Computed values

| compound | symmetry | system | lab value | functional | remark | result |
|---|---|---|---|---|---|---|
| Hf₃Te₂(001) [I4/mmm]/PbSe(110) [Fm3̄m] | - | - | - | r2SCAN+rVV10 | - | shortest distance across the interface 3.47 angstrom |
| orthorhombic La₃Fe₂Pd₂Ge₄ | Immm, orthorhombic | - | - | r2SCAN meta-GGA | - | maximum local spin magnetic moment μ_spin within a sphere 2.81 μ_B |
| monoclinic Ag₂MgSiSe₃S | Cm, monoclinic | selenium vacancy (V_Se), position 2a, x/a = 0.66, y/b = 0, z/c = 0.25 | - | r2SCAN with HSE06 band edges | - | E_ZPL (electron capture, initial charge +2) 1.20 eV; Franck–Condon shift for electron capture at charge +2 0.84 eV; average phonon energy ⟨ħω⟩ for electron trapping at a defect of charge +2 14 meV; lower bound to the Huang-Rhys S factor for electron capture at a centre in charge state +2 59.3; classical barrier for nonradiative electron capture in the +2 charge state 0.04 eV |
| orthorhombic FeRh₆Al₅ | Cmmm, orthorhombic | - | - | r2SCAN meta-GGA | - | Fe-3d N(E_F) per eV per Fe atom 0.66; Rh-4d N(E_F) per eV per Rh atom 0.27; Al-3p N(E_F) per eV per Al atom 0.097 |
| MgF₂(100) [P4₂/mnm]/La₂Hf₂O₇(110) [Fd3̄m] | - | - | - | r2SCAN+rVV10 with HSE06 band edges | - | VBO (MgF₂ relative to La₂Hf₂O₇) -3.80 eV; CBO (MgF₂ relative to La₂Hf₂O₇) -0.0743 eV |
| orthorhombic Cu₂InGaSe₂S₂ | Fmm2, orthorhombic | ε_[010] = -0.75%, uniaxial | Cu2InGaSe2S2 (alloy, I-42d): band gap = 1.56 eV (nanostructure, 295 K, optical absorption) | HSE06 hybrid DFT | - | calculated energy band gap 1.13 eV |
| tetragonal Ba₂InO₄ | I4/mmm, tetragonal | - | - | r2SCAN meta-GGA | - | shear elastic modulus 42.7 GPa; modulus of elasticity in tension 111 GPa; transverse contraction ratio 0.31; ρ_calc 6.35 g/cc; bulk modulus −V(∂P/∂V) 96.2 GPa; universal anisotropic index 0.37 |
| 1L WSi₂N₄ on a ZrN(100) electrode | - | - | - | r2SCAN+rVV10 | - | ideal work of separation (unrelaxed) 0.587 J/m^2; interlayer spacing at the contact 3.01 angstrom; work function Φ of the contact 2.22 eV; change in vacuum level upon adsorption of the 2D material 0.621 eV |
| I41/amd Sn(110) on P-3m1 SnS2(0001) | - | - | - | r2SCAN+rVV10 | this method failed a lab check: work of separation | work of separation W_sep 0.33 J/m^2 |
| monoclinic SrK₂O₂ | C2/m, monoclinic | - | - | rVV10 | - | ρ_calc 2.867 g/cc; ⟨d_NN⟩ 2.586 angstrom; average distance from K to its 3 nearest neighbors 2.574 angstrom |
| tetragonal NbCuGeSi | P4/nmm, tetragonal | - | - | r2SCAN meta-GGA | - | average interband ε₂ between 800 and 2500 nm 24 |
| rhombohedral In₂Sn₂Sb₃ | R3̄m, rhombohedral | - | - | r2SCAN meta-GGA | - | degree of current spin polarization (negative when minority-spin dominated) 0.00 %; minimum plasma frequency over all directions 5.62 eV; maximum plasma frequency over all directions 5.99 eV; resistivity–MFP product 15.4 10⁻¹⁶ Ω m²; (ρλ)_min (best transport axis) 14.8 10⁻¹⁶ Ω m²; (ρλ)_max (worst axis) 16.7 10⁻¹⁶ Ω m² |
| orthorhombic CaLa₃O₄Se₃ | Amm2, orthorhombic | - | - | r2SCAN meta-GGA | - | DOS at the Fermi level 0.13 per eV per atom |
| hexagonal Ba₄Nb₂O₉ | P6₃/m, hexagonal | substitutional thulium impurity at the barium site (Tm_Ba), 4f (1/3, 2/3, z) with z = 0.14 | - | r2SCAN with HSE06 band edges | 4f levels left out | (0/+) CTL above the VBM 4.00 eV; (0/+) CTL below the CBM 1.16 eV |
| triclinic C₁₂H₈Br₂N₄Ni | P1̄, triclinic | - | - | r2SCAN+rVV10 | - | net spin moment 0.00 μ_B/atom |
| AuSn on GaP(001) | - | - | - | r2SCAN with HSE06 band edges | this method failed its lab check | n-type barrier height 1.18 eV; p-type barrier height 1.05 eV |
| trigonal Cs₂LiCrBr₆ (101̄0) surface | P3̄m1, trigonal | film thickness 6.4 Å | - | HSE06 hybrid DFT | - | CBM depth below vacuum 3.36 eV |
| monoclinic SrGeSb₂O₈ | C2/m, monoclinic | - | - | r2SCAN meta-GGA | - | softest optical mode frequency at q = 0 (negative if unstable) -47.87 1/cm; mean clamped-ion dielectric constant 3.514; long-wavelength refractive index n_∞ averaged over polarisation directions 1.874 |
| YbNiSi2 | Cmcm | - | - | r2SCAN meta-GGA | - | n(Si 3p) per atom summed over filled states 2.9; normalized first moment of the occupied Si 3p projected density of states about E_F -3.67 eV |
| triclinic Hf₃ZrO₈ | P1̄, triclinic | substitutional aluminum impurity at the zirconium site (Al_Zr) | - | r2SCAN with HSE06 band edges | - | emission linewidth at 300 K for electron capture by the 0 charge state 0.70 eV |
| C14H14N4O6 | P-1 | +1.2% uniaxial strain along [010] | unstrained C14H14N4O6 (P-1): volume = 8.87 Å³/atom (100 K, diffraction) | r2SCAN+D3(BJ) | - | mean atomic volume 8.7 Å3/atom |
| trigonal MgGeTeO₆ | P3̄1c, trigonal | oxygen vacancy (V_O), μ_i fixed by the host's decomposition phases | - | r2SCAN with HSE06 band edges | further charges may be stable | E_f(q = +2, E_F = E_VBM) -1.80 eV; E_f(q = +1, E_F = E_VBM) 0.04 eV; E_f(q = 0, E_F = E_VBM) 2.29 eV |
| hexagonal Pd₂SnSb | P6̄m2, hexagonal | 119Sn Mössbauer spectrum | - | r2SCAN meta-GGA | - | Sn Mössbauer isomer shift with respect to CaSnO₃ or SnO₂ 1.96 mm/s; Sn quadrupole splitting -0.58 mm/s; V_zz at the Sn nucleus 6.99 ×10²¹ V/m²; η_Q(Sn) 0.00 |
| In2HfF6 | P-3m1 | - | - | r2SCAN meta-GGA | - | energy above the convex hull 27 meV per atom; cohesion energy 4.90 eV per atom; ρ_calc 4.56 g/cc; formation energy with SOC -3.069 eV per atom |
| InGaP2 | Cmmm | - | - | r2SCAN meta-GGA | - | cell parameter a 9.597 angstrom; unit cell dimension b 10.06 angstrom; c 4.007 angstrom; ρ_calc 4.234 g/cc; ⟨d_NN⟩ 2.414 angstrom; minimum distance from In to its nearest neighbors 2.509 angstrom |
| antifluorite Mg₂Ge | Fm3̄m, cubic | structure from r2SCAN relaxation | band gap = 0.55 eV (cubic) | LC-ωPBE | - | calculated energy band gap 4.09 eV |
| orthorhombic MgCoNi | Amm2, orthorhombic | - | - | r2SCAN meta-GGA | - | mean atomic volume 13.0 Å3/atom |
| Mn3TiN3 | P4/nmm | - | - | r2SCAN meta-GGA | - | site magnetic moment (max.) 3.37 μ_B; saturation magnetic polarisation J_s 0.23 T; Fermi-level spin polarization magnitude 17 %; E(lowest non-FM order) − E(FM) -108 meV per magnetic atom |
| triclinic Bi₃Ge₅O₁₂(BO₃)(TeO₃) | P1, triclinic | - | - | r2SCANh | - | mean atomic volume 14.7 Å3/atom |
| hexagonal ScNiSn | P6₃mc, hexagonal | - | - | TPSS | doubtful: it includes the strain energy of another functional's geometry | enthalpy of formation -0.63 eV per atom |
| monoclinic Bi₂(SeO₃)₃ | P2₁/c, monoclinic | substitutional nitrogen impurity at the oxygen site (N_O), site 4e, (x, y, z) = (0.49, 0.03, 0.3), μ limit with the lowest defect E_form | - | r2SCAN with HSE06 band edges | - | energy of defect formation with the Fermi level at the gap centre 3.15 eV |
| C2H10N2O12S4Zn3 | C2/c | - | - | r2SCAN+rVV10 | - | enthalpy of formation -0.98 eV per atom |